| compound | space group | case | theory | volume [Å³ per atom] | experiment |
|---|---|---|---|---|---|
| MgCd5S2Te4 | P3m1 | 6 GPa | DFT-LDA | 26.6 | - |
| ferberite (iron tungstate) | P2/c | - | HSE | 11.2 | volume = 11.25 Å³/atom (diffraction) |
| BaYCuO3 | P21/m | - | r²SCAN | 16.6 | - |
| La6PtIn2 | P-62m | - | r²SCAN | 32.4 | - |
| ordered BaAg2Sb1.5As0.5 | P-4m2 | - | r2SCAN+rVV10 | 25.9 | - |
| ZrOTe | P4/nmm | - | rVV10 | 20.5 | - |
| PdIn | P6/mmm | - | HSE | 20.4 | - |
| Ba2VO4 | I4/mmm | - | rMS-RPBEl | 15.6 | - |
| Ba3Th2PuN6 | C2/m | - | r²SCAN | 19.3 | - |
| KPdNp2S4 | Cmcm | - | r²SCAN | 24.1 | - |
| SrRh2Ga2B | P4/mmm | - | r²SCAN | 16.8 | - |
| PdIn7As8S32 | C2 | - | r2SCAN+rVV10 | 25.0 | - |
| CaPt6O8 | Pm-3 | - | SCAN | 12.2 | - |
| NiLa3O | Pm-3m | - | GGA-PBEsol | 23.3 | - |
| CuGaBr4 | C2 | - | PBEsol+D3(BJ) | 26.2 | - |
| Ba2CePaSb4 | P2/m | - | r2SCAN+rVV10 | 36.7 | - |